compound, space group, system, experimental value, functional, remark, computed bandgap energy [eV]
zinc-blende ZnS, F-43m, pressurized to 10 GPa, "ZnS (cubic, F-43m) at ambient pressure: band gap 3.8 eV (single crystal)", HSE06@PBE, -, 3.93
CdMnTe2, Cm, -, "CdMnTe2 (alloy, F-43m): band gap 2.2 eV (293 K, optical absorption edge)", r2SCAN0, -, 3.24
TaReTe4, Pc, -, -, HSE06, -, 1.05
K9Pb, P63/m, -, -, r2SCAN, -, 0.00
LiZnP, F-43m, -, band gap 2.04 eV (direct), LDA, -, 1.16
ScYAl2N4, R3m, -, -, r2SCAN, -, 0.69
Cs2Pb2O3, R-3m, -, -, r2SCAN+rVV10, -, 1.48
DySc(BO3)2, C2, -, -, r2SCAN, 4f levels left out, 5.17